Simulation summary

According to HSE06 hybrid DFT, a (100)-oriented surface of CuAu-ordered Ga$_{0.5}$Al$_{0.5}$N (top layer AlN, then GaN, from the bulk band edges) has a conduction band minimum below the vacuum level of 2.43 eV.
At the r2SCAN+rVV10 level, a (010)-oriented surface of monoclinic cesium tin chloride (top layer half a plane of Cs, then SnCl, from the bulk band edges) shows a conduction band minimum below the vacuum level of 2.14 eV. In experiments on CsSnCl3 (Pm-3m), the surface electron affinity is 3.47 eV (film, IPES aligned with DFT DOS).
At the optB88-vdW level, a two-dimensional crystal of YHBrI (#186) (2-layer slab) (remark: doubtful) shows a conduction band minimum below the vacuum level of 2.82 eV.
At the HLE16 level, a (10$\bar{1}$0)-oriented surface of Al$_5$ScN$_6$ (#157) (14.3 Å thick) shows a conduction band minimum below the vacuum level of 2.93 eV.
At the HSE06 hybrid DFT level, a (100)-oriented surface of wurtzite-derived beryllium silicon nitride (top layer BeSiN$_2$, then BeSiN$_2$, from the bulk band edges) shows a conduction band minimum below the vacuum level of 0.87 eV.
At the HSE06 hybrid DFT level, a (001)-oriented surface of NbAlSrO$_5$ (#15) (top layer half a plane of SrAlO, then O, from the bulk band edges) shows a conduction band minimum below the vacuum level of 2.48 eV.
According to HSE06 hybrid DFT, a (100)-oriented surface of cubic rubidium cadmium fluoride (top layer CdF$_2$, then RbF, from the bulk band edges) has a conduction band minimum below the vacuum level of 2.20 eV.
At the r2SCAN meta-GGA level, a (21$\bar{3}$4)-oriented surface of MoY$_6$O$_{12}$ (#148) (top layer MoY6O12, then MoY6O12, from the bulk band edges) shows a conduction band minimum below the vacuum level of 3.02 eV.
At the r2SCAN+rVV10 level, a (0001)-oriented surface of MoW$_3$Se$_4$S$_4$ (#187) (top layer Se, then Mo, from the bulk band edges) shows a conduction band minimum below the vacuum level of 4.32 eV.
According to r2SCAN+rVV10, a (110)-oriented surface of InAgSeS (#9) (top layer Ag, then Se, from the bulk band edges) has a conduction band minimum below the vacuum level of 5.11 eV.
At the r2SCAN meta-GGA level, a (100)-oriented surface of barium tungstate-II (top layer O, then 2 O, from the bulk band edges) shows a conduction band minimum below the vacuum level of 2.50 eV.
According to HSE06 hybrid DFT, a (010)-oriented surface of NaNpO$_5$C (#31) (top layer NaO$_2$, then O, from the bulk band edges) has a conduction band minimum below the vacuum level of 1.49 eV.
According to DFT (PBEsol), a (010)-oriented surface of Ag$_2$SiTe$_3$ (#9) (6.6 Å thick) has a conduction band minimum below the vacuum level of 5.08 eV.
At the HSE06 hybrid DFT level, a (20$\bar{1}$)-oriented surface of GaBiY$_2$S$_6$ (#11) (top layer S, then Bi, from the bulk band edges) shows a conduction band minimum below the vacuum level of 4.12 eV.
At the HSE06 hybrid DFT level, a (100)-oriented surface of BiSr$_3$P (#62) (top layer 2 Sr, then Bi, from the bulk band edges) shows a conduction band minimum below the vacuum level of 1.40 eV.
According to HSE06 hybrid DFT, a (001)-oriented surface of ordered MgSe$_{0.2}$S$_{0.8}$ (#139) (top layer MgS, then MgS, MgS and MgS, from the bulk band edges) has a conduction band minimum below the vacuum level of 2.25 eV.
According to HISS, a two-dimensional crystal of WAg$_2$Se$_4$ (#121) (2-layer slab) has a conduction band minimum below the vacuum level of 3.97 eV.
At the TASK level, a (100)-oriented surface of Zn$_2$HgSSe$_2$ (#119) (6.0 Å thick) shows a conduction band minimum below the vacuum level of 3.49 eV.
At the r2SCAN meta-GGA level, a (10$\bar{1}$0)-oriented surface of Zn$_2$CaF$_6$ (#162) (top layer 2 F, then Zn, from the bulk band edges) shows a conduction band minimum below the vacuum level of 2.56 eV.
At the HSE06 hybrid DFT level, a (001)-oriented surface of Sc$_2$GeTe$_4$ (#2) (12.8 Å thick) shows a conduction band minimum below the vacuum level of 4.49 eV.
According to r2SCAN+rVV10, a sheet of MoTe2 (P63mc) (3 layers) (remark: doubtful) has a conduction band minimum below the vacuum level of 3.93 eV. As measured, MoTe2 (P63/mmc) has a surface electron affinity of 4.14 eV (film, 5.6 nm, UPS valence edge combined with the Tauc gap).
At the r2SCAN+rVV10 level, a (102)-oriented surface of C$_7$H$_6$CuMo$_2$N$_4$O$_7$ (#2) (top layer O, then O and OH, from the bulk band edges) shows a conduction band minimum below the vacuum level of 4.95 eV.
According to r2SCAN+U+rVV10, a (11$\bar{2}$0)-oriented surface of NiCsI$_3$ (#194) (top layer I, then CsNiI, from the bulk band edges) has a conduction band minimum below the vacuum level of 4.10 eV.
According to r2SCAN meta-GGA, a (100)-oriented surface of HgCd$_2$Te$_3$ (#31) (6.9 Å thick) has a conduction band minimum below the vacuum level of 3.79 eV.
At the HSE06 hybrid DFT level, a two-dimensional crystal of NiMn$_2$O$_8$ (#147) (3-layer slab) shows a conduction band minimum below the vacuum level of 6.90 eV.
According to r2SCAN meta-GGA, a (11$\bar{1}$)-oriented surface of W$_2$AgYO$_8$ (#12) (top layer half a plane of O, then half a plane of O and Ag, from the bulk band edges) has a conduction band minimum below the vacuum level of 4.41 eV.
At the HSE06 hybrid DFT level, a (001)-oriented surface of celestine (strontium sulfate) (#62) (top layer O, then O and Sr, from the bulk band edges) shows a conduction band minimum below the vacuum level of 0.59 eV.
At the r2SCAN+U level, the (110) surface of CrGeWO6 (P42nm) (ending in 3 O over Cr2Ge2W2O6, from the bulk band edges) shows a conduction band minimum below the vacuum level of 4.73 eV.
At the r2SCAN+rVV10 level, a (1110)-oriented surface of ordered Mg$_{0.2}$Cd$_{0.8}$Te (#119) (top layer MgCd$_4$Te$_5$, then MgCd$_4$Te$_5$, from the bulk band edges) shows a conduction band minimum below the vacuum level of 4.15 eV.
According to HISS, the (11-20) surface of Cd5S3Te2 (R3m) (4.3 Å film) has a conduction band minimum below the vacuum level of 3.27 eV.
According to HSE06 hybrid DFT, a (010)-oriented surface of magnesium thiogallate (#15) (top layer MgS$_2$, then Ga$_2$S$_2$, from the bulk band edges) has a conduction band minimum below the vacuum level of 3.35 eV.
At the r2SCAN meta-GGA level, the monoclinic Re3S4Br(001) surface (#14) (top layer Br, then S, ReS2 and 2 Re, from the bulk band edges) shows a conduction band minimum below the vacuum level of 4.92 eV.